[r²SCAN] CuY (space group Cmcm): volume = 21.5 Å³/atom
[r²SCAN] Pd₃Ca₅ (space group I4/mcm): volume = 26.1 Å³/atom
[HSE12s] Cu₅Rh (space group Cmmm): volume = 12.4 Å³/atom
[HSE06] Al₅N₂P₃ (space group Imm2): volume = 15.7 Å³/atom
[PBEsol] elemental bismuth-IV, uniaxial strain ∥ [010]: -2%: volume = 30.7 Å³/atom; vs experiment: unstrained Bi (R-3m): volume = 35.38 Å³/atom (diffraction)
[r²SCAN] GeSi2 (space group I41/amd), -1% uniaxial strain along [100]: volume = 20.7 Å³/atom
[r2SCAN+rVV10] Pb₂SeBr₂ (space group R-3m): volume = 32.5 Å³/atom
[MACE-MPA-0 (machine-learned potential)] GaAlNb₂ (space group Fdd2): volume = 16.6 Å³/atom